Computed values

compound	space group	system	method	remark	result	measured
monoclinic BiNaP₂Se₆	P2₁	-	r2SCAN	-	high-frequency dielectric constant 7.83; lowest optical phonon frequency at Γ 29 1/cm; ω_max(Γ) with LO–TO splitting 518 1/cm	-
LaSbTe	P4/nmm	-	PBE+D3(BJ)	doubtful	electronic DOS in a window of about ±0.2 eV centered on the Fermi energy 0.162 states/eV per atom	-
tetragonal Cu₂NaSe₄Ta	I-42m	-	vdW-DF-cx	-	calculated smallest direct gap 2.03 eV	-
O₂Ti-II	Pbcn	(1 0 0) surface, d_slab = 9.1 Å	PBEsol	-	calculated direct band gap 2.442 eV	bulk O2Ti (anatase, I41/amd): smallest direct gap 3.5 eV
chalcopyrite ZnGeP2	I-42d	-	r2SCAN	-	net magnetization 0.00 μ_B/atom	-
L12 Cu₃Pt	-	at p = 4.5 GPa	PBEsol	without LO-TO splitting	maximum zone-center phonon frequency (no LO-TO splitting) 253 1/cm	-
antifluorite Ir₂P	-	-	PBEsol	-	λ 0.258; electron mean free path (EMFP) at 300 K 21.86 nm	-
B2PSb	R3m	-	MACE-MPA-0+D3(BJ) (machine-learned potential)	-	lowest zone-center optical phonon frequency (negative if imaginary) 123.2 1/cm	-
monoclinic Ca₃Cd₄Si₂	Cm	-	r2SCAN	-	density 4.90 g/cc; energy above the convex hull of competing phases 52 meV/atom; energy of cohesion 2.57 eV/atom; density of states at the Fermi level 0.32 per eV per atom	-
tetragonal AlNiRuTi	P4mm	-	PBEsol	-	electron-phonon resistivity at 300 K 20.4 micro-ohm cm	-
monoclinic B₄C	Cm	-	AFQMC on cohesion (with the RPA's size correction)	-	AFQMC atomization energy per atom 6.43 eV/atom; correlation fraction of the cohesive energy (E_coh^corr/E_coh) 26 %	B4C (rhombohedral, R-3m): cohesive energy 6.36 eV per atom (atomization energy from thermochemical data at 298 K)
rhombohedral ordered Mg₀.₅Zn₀.₅O	R-3m	ε_biax = +2.4% in the (0001) plane, all other strains zero	PBEsol	-	lowest zone-center optical phonon frequency (negative if imaginary) 142.9 1/cm; average high-frequency dielectric constant 4.163; mean long-wavelength refractive index 2.041; refractive index difference n_e − n_o -0.032	-
triclinic C₃Na₂O₇	P-1	-	r2SCAN	-	formation enthalpy -1.59 eV/atom	-
cubic BaInPd	P2₁3	-	PBE	-	density 6.16 g/cc; energy above the convex hull of competing phases 19 meV/atom; energy of cohesion 3.22 eV/atom; density of states at the Fermi level 0.61 per eV per atom	-
orthorhombic CdMnO₆V₂	Amm2	-	r²SCAN+U	-	density 3.91 g/cc	-
hexagonal Cs₂Pt	P6₃/mmc	-	r2SCAN	-	density 6.71 g/cc; energy of cohesion 2.43 eV/atom	-
cubic GaOs₂V	Fm-3m	-	r²SCAN+rVV10	-	formation enthalpy -0.32 eV/atom	-
rhombohedral F₆TaTl	R-3	-	r2SCAN	-	density 6.38 g/cc; energy above the convex hull of competing phases -50 meV/atom; energy of cohesion 5.12 eV/atom	-
RhAl3	Pm-3n	-	PBE	-	V/N 14.8 Å³/atom	-
cubic InLa₆Lu	Fm-3m	-	r2SCAN	-	density 6.90 g/cc; energy above the convex hull of competing phases 39 meV/atom; energy of cohesion 3.95 eV/atom; density of states at the Fermi level 1.29 per eV per atom	-
LiErS2	P63mc	-	rev-vdW-DF2	-	formation enthalpy -1.94 eV/atom	-
KIO4	I41/a	-	rev-vdW-DF2	-	V/N 17.2 Å³/atom	volume 17.49 Å³/atom (diffraction)
hexagonal Ba₅Bi₃	P6₃/mcm	spin polarization neglected	r2SCAN	-	formation enthalpy -1.12 eV/atom	-
La2Cu5Zn12	R-3m	-	r2SCAN	-	density 7.74 g/cc; energy of cohesion 2.63 eV/atom; density of states at the Fermi level 0.39 per eV per atom	-
α-MgO₄S	-	-	r2SCAN	-	static k value 6.4	MgO4S (phase not stated): static permittivity 8.2 (298 K)
Ge2ZrHfO6	P4/mmm	-	HSE06@PBE	-	calculated VBM–CBM gap 2.69 eV	-
orthorhombic BiBrI₂	Pnma	-	r²SCAN+D4	-	density 5.39 g/cc; energy above the convex hull of competing phases 37 meV/atom	-
cubic AsLiZn	F-43m	at the lattice parameters of LiZnP	HSE06@PBE	-	calculated VBM–CBM gap 1.50 eV	unstrained AsLiZn (F-43m): band gap 1.51 eV
tetragonal As₂CaCo₂	I4/mmm	-	r2SCAN	-	max. atomic moment 0.86 μB; magnetic polarization J 0.24 T; abs((N_↑ − N_↓)/(N_↑ + N_↓)) at E_F 16 %; energy of the lowest non-ferromagnetic order relative to the ferromagnetic state 10 meV per magnetic atom	ordered moment 0.37 μB (for Co, 10 K, saturation magnetisation)
cubic Ag	Fm-3m	(001) biaxial strain, ε = -0.75%	EAM (force field)	-	V/N 17.0 Å³/atom	unstrained Ag (Fm-3m): volume 17.06 Å³/atom (diffraction)
epsilon-InSe	-	2D sheet, layer count 3	PET-OMat-S+D3(BJ) (machine-learned potential)	-	cleavage energy E_cl 0.32 J/m^2	-
Ti3Ni4	R-3	-	PBE	-	net magnetization 0.00 μ_B/atom	-